Calculations on trigonal ordered Ga0.25Al0.75N in P3m1 (+1.5% [0001] uniaxial strain, lateral dimensions fixed) with TASK yield a calculated Eg of 4.56 eV. As measured, Ga0.25Al0.75N (alloy, wurtzite, P63mc) has a band gap of 5.25 eV (film, 300 K, deep-UV photoluminescence).
With PBEsol+DMFT at 600 K with a fixed double counting, paramagnetic, we obtain for orthorhombic Fe-Pd-Pt compound FePd4Pt5 in Cmmm a band gap of the paramagnetic state from DMFT of 0.0 eV, a largest instantaneous local magnetic moment along one axis from DMFT of 3.10 μB and a local magnetic moment at long times in dynamical mean-field theory of 2.97 μB.
Calculations on triclinic C11H12N2OS in P-1 with r2SCAN+rVV10 yield a stiffness matrix element C11 of 21.7 GPa, a stiffness matrix element C12 of 10.1 GPa, a stiffness matrix element C13 of 8.1 GPa, a stiffness matrix element C22 of 20.2 GPa, a stiffness matrix element C23 of 3.6 GPa and a stiffness matrix element C33 of 34.0 GPa.
With r2SCAN+U, we obtain for orthorhombic TlRa2LaCu2O7 in Pmm2 a convex hull distance ΔE_hull of 0.0 meV/atom, a density of 8.42 g/cm³ and a formation energy E_f calculated with spin–orbit coupling (SOC) of -2.033 eV/atom.